Computed values

At the r2SCAN+U level, Pb2CoPuO6 (C2/m) shows an E_hull of 155 meV/atom and a density of 9.64 g/cm3.
According to r2SCAN+U, BiCo2F9 (C2) has an E_hull of 44 meV/atom, a density of 5.03 g/cm3 and an E_form (SOC) of -2.201 eV per atom.
According to DFT (r2SCAN), ordered Mg₀.₇₅Hg₀.₂₅O (Cmmm) has an E_hull of 171 meV/atom, an atomisation energy per atom of 4.28 eV per atom, a density of 6.52 g/cm3 and an E_form (SOC) of -2.158 eV per atom.
At the DFT (r2SCAN) level, Yb5Sn3 (I4/mcm) (remark: One structure of this formula that might lie lower, Yb5Sn3 (from the Materials Project, space group P6_3/mcm, with 16 atoms in its primitive cell), went uncalculated, so the energy above the hull may be too low) shows an E_hull of 11 meV/atom.
At the r2SCAN+U+rVV10 level, FeClF₆ (P2₁) shows an E_hull of 30 meV/atom and a density of 2.99 g/cm3.
When CaCrO4 (chromatite, I41/amd) is measured, the density is 3.14 g/cm³. According to DFT (r2SCAN), calcium chromium oxide (CaCrO₄) (Cmcm) has an E_hull of 41 meV/atom, an atomisation energy per atom of 5.31 eV per atom and a density of 2.84 g/cm3.
According to r2SCAN+U+rVV10, strontium cobalt bromide (SrCo₂Br₆) (C2/c) has an E_hull of 77 meV/atom and a density of 4.15 g/cm3.
According to DFT (r2SCAN), magnesium aluminum tantalum nitride (Mg₂AlTaN₄) (Pmn2₁) has an E_hull of 54 meV/atom, an atomisation energy per atom of 5.61 eV per atom, a density of 5.26 g/cm3 and an E_form (SOC) of -1.345 eV per atom.
At the r2SCAN+U level, NiSbAsO6 (P-31c) shows an E_hull of 63 meV/atom, a density of 6.13 g/cm3 and an E_form (SOC) of -1.449 eV per atom.
At the r2SCAN+U level, molybdenum oxide (Mo₄O₁₁) (Pc) (remark: One structure of this formula that might lie lower, Mo4O11 (from the Materials Project, space group P2_1/c, with 60 atoms in its primitive cell), went uncalculated, so the energy above the hull may be too low) shows an E_hull of 6 meV/atom.
At the r2SCAN+U level, CuZn2WO6 (P1) shows an E_hull of 78 meV/atom and a density of 7.19 g/cm3.
At the r2SCAN+rVV10 level, C₃₂H₂₂Cd₂N₆O₁₄ (P-1) shows an E_hull of 298 meV/atom, an atomisation energy per atom of 5.17 eV per atom and a density of 1.94 g/cm3.